Calculated properties

Crystal	Space group	System	Theory	Result	lab value
Pd2Ca	No. 194	-	r²SCAN	plasma frequency ωp 3.01 eV; rms electron group velocity at EF 4.63 ×10⁵ m/s; electrical resistivity times electron MFP 26.3 ×10⁻¹⁶ Ω m²; smallest principal plasma frequency 2.47 eV; maximum plasma frequency 3.25 eV; ρ0λ along the best axis 23.1 ×10⁻¹⁶ Ω m²	-
VRh	P4/mmm	at 6 GPa	HSE06	cell volume per atom 12.9 A^3/atom	VRh (P4/mmm) at ambient pressure: volume = 13.58 Å³/atom (diffraction)
Ca3MgAl	Cmcm	-	r²SCAN	real part ε1 of the complex permittivity for 633 nm light -8.4; imaginary relative permittivity (2nk) at 633 nm 9.8	-
orthorhombic perovskite SrRuO3(010) covered by orthorhombic PtGe(001)	-	-	r2SCAN+rVV10	work of separation per unit area 2.07 J/m^2; shortest interatomic distance across the interface 1.79 Å; work function of PtGe minus that of SrRuO3 -0.02 eV	-
AgMgZnF6	C2/c	-	r²SCAN	mean Ag on-site force constant 189 N/m; mean Mg on-site force constant 195 N/m; mean Zn on-site force constant 191 N/m; mean F on-site force constant 108 N/m	-
PtPdGe	No. 157	Al replacing Ge (next to 6 Pd and 3 Pt), sublattice concentration 1/9	rMS-RPBEl	density of states within about 0.4 eV of the Fermi energy 0.267 states/eV per atom	-
Ag4RhSc5	No. 123	-	r²SCAN	unscreened Drude plasma energy 4.99 eV; minimum unscreened ħω_p over polarizations 4.29 eV; lowest plasmon energy ħω_pl 11.37 eV; localized surface plasmon resonance quality factor −ε1/ε2 at 633 nm 0.38; opaque-surface solar absorptance α_sol 41 %; T_lum (film thickness 10 nm) 53 %	-
BaPtCd3	I4mm	-	SevenNet-l3i5 (machine-learned potential)	lowest zone-center optical phonon frequency (negative if imaginary) 46.27 1/cm	-
La2PdZn2	C2/m	-	r²SCAN	stiffness coefficient c44 19.8 GPa; stiffness coefficient c55 12.3 GPa; stiffness coefficient c66 12.9 GPa; stiffness coefficient c15 -0.3 GPa; stiffness coefficient c25 6.3 GPa; stiffness coefficient c35 -2.5 GPa	-
Ga2InIr2	No. 139	-	r²SCAN	number of 4s electrons per gallium atom in filled states 1.0; DOS-weighted average of E − EF over occupied Ga 4s states -7.25 eV; number of 4p electrons per gallium atom in filled states 2.1; DOS-weighted average of E − EF over occupied Ga 4p states -4.31 eV	-
HgScRbF6	No. 149	-	GGA-PBEsol	Hill shear modulus 9.26 GPa; isotropic Young's modulus in the Voigt–Reuss–Hill (VRH) scheme 24.84 GPa; single-crystal elastic constant C11 55.92 GPa; single-crystal elastic constant C12 37.92 GPa	-
Ho-211 (CuHo2BaO5)	-	-	r2SCAN+D3	lattice constant a 12.063 Å; cell parameter along the b axis 5.618 Å; cell parameter along the c axis 7.070 Å	a = 12.182, b = 5.663, c = 7.134 Å (diffraction, on the paper's own axes)
Pu2O9P2	No. 64	-	r²SCAN	size of the spin moment per plutonium atom with spin-orbit interaction included 3.26 Bohr magnetons; net spin moment with SOC 7.69 μB per formula unit	-
SrGeSe2 (111)	No. 26	-	r²SCAN	γ_surf 0.38 J/m^2	-
Ga4AgCa5	No. 123	-	r²SCAN	cell volume per atom 24.4 A^3/atom	-
InZnCe	No. 194	-	r²SCAN	E_f -0.50 eV atom⁻¹	-